| Compound | Symmetry | experiment | Method | Result |
|---|---|---|---|---|
| YThTeBr5 | Pm | - | r2SCAN+rVV10 | volume 30.9 Å³ per atom |
| Ce₂N₂Te | #12 | - | r2SCAN+rVV10 | net magnetic moment 0.00 μB per atom |
| Tb-Pd-In compound Tb₃Pd₄In | #123 | - | r2SCAN meta-GGA | density 10.33 g/cm³; states at Fermi level 0.417 per eV per atom |
| Ba₆Mn₂PdTe₃O₁₈ | #164 | - | r2SCAN+U | density 6.75 g/cm³; energy above competing phases 15 meV/atom |
| NaCrAs | P4/nmm | - | r2SCAN meta-GGA | density 4.22 g/cm³; cohesive energy 2.92 eV/atom; states at Fermi level 0.53 per eV per atom |
| hexagonal CdTe | - | CdTe (P63mc): band gap 1.47 eV (film, UV-Vis absorption) | GGA-PBEsol | theoretical smallest direct gap 0.684 eV |
| GaAlN₂ (gallium aluminum nitride) | #31 | - | HSE06 hybrid DFT | volume 10.9 Å³ per atom |
| K₂PdSb₂ (potassium palladium antimonide) | #63 | - | r2SCAN+rVV10 | volume 32.0 Å³ per atom |